{"compound": "AsTe", "space_group": "I4/mmm", "method": "r2SCAN+rVV10", "volume per atom [Å^3/atom]": 26.9}
{"compound": "Ruddlesden-Popper Sr2SnO4", "space_group": "I4/mmm", "method": "HSE06", "volume per atom [Å^3/atom]": 14.8}
{"compound": "CaIn2SnO6", "space_group": "R3, No. 146", "system": "at a pressure of 6 GPa", "method": "PBEsol", "volume per atom [Å^3/atom]": 12.5}
{"compound": "Tl8BaSnTe6", "space_group": "I4/m, No. 87", "method": "r2SCAN+rVV10", "volume per atom [Å^3/atom]": 33.5}
{"compound": "GaAl4P5", "space_group": "I-4, No. 82", "system": "+1% (110) biaxial strain", "method": "GFN1-xTB (tight binding)", "volume per atom [Å^3/atom]": 21.9}
{"compound": "BaPbI", "space_group": "R-3m", "method": "r2SCAN+rVV10", "volume per atom [Å^3/atom]": 43.4}
{"compound": "PtAgAu", "space_group": "C2/m, No. 12", "method": "r2SCAN", "volume per atom [Å^3/atom]": 16.6}
{"compound": "RbSrI3", "space_group": "Cmcm, No. 63", "method": "r2SCAN", "volume per atom [Å^3/atom]": 46.1}
{"compound": "ZnAs2", "space_group": "P21/c", "observed": "volume 23.29 Å³/atom (diffraction)", "method": "r2SCAN+rVV10", "volume per atom [Å^3/atom]": 22.9}
{"compound": "ScB12H12", "space_group": "C2/c, No. 15", "method": "r2SCAN", "volume per atom [Å^3/atom]": 9.4}
{"compound": "ScMgPdAg", "space_group": "F-43m", "method": "r2SCAN", "volume per atom [Å^3/atom]": 17.8}
{"compound": "K3CeV2O8", "space_group": "P-3m1, No. 164", "method": "r2SCAN+U", "volume per atom [Å^3/atom]": 17.2}
{"compound": "Rb2HgBe15NiHf16Te16", "space_group": "P1, No. 1", "method": "r2SCAN+rVV10", "volume per atom [Å^3/atom]": 23.4}
{"compound": "Sc4Pt2In5", "space_group": "P2/m, No. 10", "method": "r2SCAN", "volume per atom [Å^3/atom]": 21.4}
{"compound": "Co2NbSi", "space_group": "I4/mmm, No. 139", "method": "r2SCAN", "volume per atom [Å^3/atom]": 12.7}
{"compound": "CaAu2Al5", "space_group": "Immm, No. 71", "method": "r2SCAN", "volume per atom [Å^3/atom]": 18.8}
{"compound": "MnAuZn2", "space_group": "I4/mmm, No. 139", "method": "r2SCAN", "volume per atom [Å^3/atom]": 14.9}
{"compound": "C10H10Cl6N2Os", "space_group": "Ibam, No. 72", "method": "r2SCAN+rVV10", "volume per atom [Å^3/atom]": 12.3}
{"compound": "Fr2MnS2", "space_group": "Ibam, No. 72", "method": "r2SCAN+rVV10", "volume per atom [Å^3/atom]": 33.4}
{"compound": "Ga2Al2PSbAs2", "space_group": "Fmm2, No. 42", "method": "MS2", "volume per atom [Å^3/atom]": 23.7}
{"compound": "GaTi2SiN5", "space_group": "P21/c, No. 14", "method": "r2SCAN", "volume per atom [Å^3/atom]": 11.4}
{"compound": "Y3IrPd2", "space_group": "Cmmm, No. 65", "method": "r2SCAN", "volume per atom [Å^3/atom]": 20.9}
{"compound": "Mo3RhPt2", "space_group": "P3m1, No. 156", "method": "HSE06", "volume per atom [Å^3/atom]": 15.1}
{"compound": "manganese(II) metasilicate", "space_group": "R-3, No. 148", "system": "+1.6% (0001) biaxial strain", "observed": "unstrained MnSiO3 (P-1): volume 11.60 Å³/atom (diffraction)", "method": "HISS", "volume per atom [Å^3/atom]": 9.6}
{"compound": "Al4PAs2Sb", "space_group": "I-4", "method": "PBEsol", "volume per atom [Å^3/atom]": 23.6}
{"compound": "HgCdI4", "space_group": "P-4m2", "method": "r2SCAN+rVV10", "volume per atom [Å^3/atom]": 40.5}
{"compound": "ZnCoP2O7", "space_group": "P-1, No. 2", "observed": "ZnCoP2O7 (P21/c): volume 10.92 Å³/atom (294 K, diffraction)", "method": "r2SCAN+U", "volume per atom [Å^3/atom]": 10.8}
{"compound": "samarium hydroxysulfate", "space_group": "P21/c, No. 14", "observed": "volume 11.08 Å³/atom (100 K, diffraction)", "method": "r2SCAN", "volume per atom [Å^3/atom]": 11.1}
{"compound": "Cd4SSeTe2", "space_group": "I-42m", "method": "vdW-DF-C09", "volume per atom [Å^3/atom]": 30.8}
{"compound": "ZrPd2P2", "space_group": "P-3m1, No. 164", "method": "SevenNet-0 (machine-learned potential)", "volume per atom [Å^3/atom]": 16.9}
{"compound": "Ba4PtNi", "space_group": "C2/m, No. 12", "method": "r2SCAN", "volume per atom [Å^3/atom]": 44.8}
{"compound": "SnBi4S7", "space_group": "P-3m1", "method": "rVV10", "volume per atom [Å^3/atom]": 26.6}